Calculations on Sn$_2$Sr (R$\bar{3}$m, rhombohedral) with r2SCAN yield an atomic volume of 35 Å^3/atom.
With BEEF-vdW, we obtain for CsF$_2$Rb (P4/mmm, tetragonal) an atomic volume of 28 Å^3/atom.
Calculations on InAlNSb (R3m) with PET-OMAD-S (machine-learned potential) yield an atomic volume of 21 Å^3/atom.
With r2SCAN, we obtain for CaCuN (P4/mmm, tetragonal) an atomic volume of 15 Å^3/atom.
With PBEsol, we obtain for antifluorite K$_2$Se an atomic volume of 37 Å^3/atom. Measurements on it find a volume of 37.69 Å³/atom (diffraction).
Calculations on BaCl$_2$F$_2$Mg (Cm, monoclinic) with r2SCAN yield an atomic volume of 21 Å^3/atom.
Calculations on B2 AgMg (Pm$\bar{3}$m, cubic) (under biaxial strain of +1.5% in the (001) plane) with r2SCAN (remark: doubtful: the k-mesh, or the interpolation on it, may be too coarse) yield an atomic volume of 18 Å^3/atom. In the lab, unstrained AgMg (Pm-3m) shows a volume of 17.64 Å³/atom (diffraction).
Calculations on 3R-CaSi2 (R-3m) (at 2 GPa) with PBEsol yield an atomic volume of 21 Å^3/atom. Experiment gives CaSi2 (P-3m1) at ambient pressure a volume of 22.25 Å³/atom (diffraction).
Calculations on HfN$_4$Nb$_2$Zr (Cmmm, orthorhombic) with PET-OMat-S (machine-learned potential) yield an atomic volume of 11 Å^3/atom.
With PBE, we obtain for Al3PAs2 (P3m1) an atomic volume of 23 Å^3/atom.
With rev-vdW-DF2, we obtain for AlBMo MAB phase an atomic volume of 12 Å^3/atom. In experiments on it, the volume is 11.61 Å³/atom (diffraction).
With PBEsol, we obtain for NbW$_2$ (I4/mmm, tetragonal) an atomic volume of 16 Å^3/atom.
Calculations on AlB2-type B$_2$Mo with r2SCAN yield an atomic volume of 9 Å^3/atom. In experiments on it, the volume is 8.36 Å³/atom (diffraction).
With r2SCAN, we obtain for rhombohedral LaAlO3 (R-3c) an atomic volume of 11 Å^3/atom. As measured, LaAlO3 (R-3c) has a volume of 11.05 Å³/atom (diffraction).
Calculations on Lu$_2$P$_4$Y$_3$ (R$\bar{3}$m, rhombohedral) with r²SCAN+rVV10 yield an atomic volume of 24 Å^3/atom.
With r2SCAN, we obtain for BHf$_3$N$_3$Ti (Pm$\bar{3}$m, cubic) an atomic volume of 12 Å^3/atom.
With r2SCAN, we obtain for B$_4$W (P6$_3$/mmc, hexagonal) an atomic volume of 8 Å^3/atom.
Calculations on Ag$_3$F$_4$Na (Pm$\bar{3}$m, cubic) with r2SCAN yield an atomic volume of 15 Å^3/atom.
With HSE06+D3, we obtain for BBiO$_3$ (P2/c, monoclinic) an atomic volume of 13 Å^3/atom. When BBiO3 (P21/c) is measured, the volume is 13.07 Å³/atom (diffraction).
With BLYP, we obtain for B1 CZr (under biaxial strain of +2.25% in the (001) plane) an atomic volume of 14 Å^3/atom. Experiment gives unstrained CZr (Fm-3m) a volume of 12.98 Å³/atom (298 K, diffraction).
With r²SCAN+rVV10, we obtain for InNaSe$_2$ (I$\bar{4}$2d, tetragonal) an atomic volume of 29 Å^3/atom. Experiment gives InNaSe2 (R-3m) a volume of 23.79 Å³/atom (diffraction).
Calculations on GaPPt$_5$ (P4/mmm, tetragonal) with optB88-vdW yield an atomic volume of 16 Å^3/atom.
Calculations on Ruddlesden-Popper Sr2TiO4 (I4/mmm) with PBEsol yield an atomic volume of 13 Å^3/atom. Experimentally, Sr2TiO4 (I4/mmm) has a volume of 13.58 Å³/atom (diffraction).
With r²SCAN+rVV10, we obtain for TlPb3Cl9 (Pm-3m) an atomic volume of 25 Å^3/atom.
With r²SCAN+rVV10, we obtain for anti-K2NiF4-type Bi$_2$Ca$_4$O an atomic volume of 26 Å^3/atom.
Calculations on InLi$_2$Mg (F$\bar{4}$3m, cubic) with r2SCAN yield an atomic volume of 20 Å^3/atom.
Calculations on Bi$_2$Sb$_2$Se$_3$ (R$\bar{3}$m, rhombohedral) with r2SCAN yield an atomic volume of 31 Å^3/atom.
With r²SCAN+rVV10, we obtain for CaP$_2$Se$_6$Sn (P2$_1$, monoclinic) an atomic volume of 25 Å^3/atom.
Calculations on PbMg2N2 (P-3m1) with r2SCAN yield an atomic volume of 15 Å^3/atom.
Calculations on LaRh$_2$Si$_2$ (I4/mmm, tetragonal) with PBEsol yield an atomic volume of 17 Å^3/atom.
With PET-OMAD-S (machine-learned potential), we obtain for KRh2P2 (I4/mmm) an atomic volume of 19 Å^3/atom. Measurements on KRh2P2 (I4/mmm) find a volume of 19.59 Å³/atom (diffraction).
With r²SCAN+rVV10, we obtain for Fe$_2$NaO$_3$ (P$\bar{3}$m1, trigonal) an atomic volume of 10 Å^3/atom. In experiments on Fe2NaO3 (P-3m1), the volume is 10.42 Å³/atom (diffraction).